- two-layer pseudowollastonite (CaSiO$_3$), CB electrons: r2SCAN with spin–orbit coupling Seebeck coefficient S at T = 900 K and doping concentration 1e+18 cm⁻³ -544 μV K⁻¹, Seebeck coefficient S at T = 900 K and doping concentration 1e+19 cm⁻³ -347 μV K⁻¹, Seebeck coefficient S at T = 900 K and doping concentration 1e+20 cm⁻³ -164 μV K⁻¹
- C$_6$H$_{10}$Cl$_2$N$_4$ (P2$_1$/c): r2SCAN+rVV10 average volume per atom 9.7 Å^3/atom [measured: volume = 10.01 Å³/atom (150 K, diffraction)]
- Mg6FeO8 (Fm-3m): r2SCAN+U first-neighbor distance r(Fe–O) 1.91 Å, first-neighbor distance r(Mg–O) 2.09 Å
- In4N3P (I-42m): r²SCAN E$_{form}$ -0.08 eV/atom
- WC-type CrC (P$\bar{6}$m2): r²SCAN ω$_p$ 3.87 eV, Fermi velocity v$_F$ (rms) 3.94 ×10⁵ m/s, ρλ 13.7 ×10⁻¹⁶ Ω m², lowest plasma frequency ω$_p$ 3.64 eV, maximum plasma frequency 4.30 eV, resistivity scaling figure of merit ρλ for the best axis 11.2 ×10⁻¹⁶ Ω m²
- SrRuGa$_3$ (C2/m): r²SCAN solar absorptivity of the opaque material 52 %, visible light transmittance of a 10 nm film 22 %, width of the hyperbolic region 0.00 eV, average imaginary part of the interband relative permittivity (800–2500 nm) 15
- BP (P6$_3$mc), temperature: 300: r²SCAN lattice thermal conductivity along the most conductive direction at room temperature (BTE, r2SCAN) 388.99 W/(m·K), average LTC at room temperature excluding isotope scattering, from r2SCAN Boltzmann transport calculations 389.82 W/(m·K), Γ$_{4ph}$/Γ$_{total}$ of heat-carrying phonons at room temperature (r2SCAN, BTE) 1.7 %, phonon MFP at 50% of cumulative κ$_L$ at room temperature from the Boltzmann transport equation with r2SCAN 597.4 nm, lattice thermal conductivity along the a axis at room temperature from the Boltzmann transport equation with r2SCAN 388.99 W/(m·K), κ$_{ph}$(300 K) parallel to b from the Peierls–Boltzmann equation at the r²SCAN level 388.99 W/(m·K) [measured: BP (F-43m): thermal conductivity = 490 W/(m K)]
- SnMoF$_5$ (C2/c): r2SCAN+U electron DOS effective mass 1.2 m₀, effective density of states in the conduction band at room temperature 3.1e+19 cm⁻³, energy distance to the next-lowest conduction band with the same spin orientation 0.38 eV, hole effective mass 4.1 m₀, valence-band density-of-states effective mass 4.4 m₀, 300 K effective density of valence-band states N$_V$ 2.3e+20 cm⁻³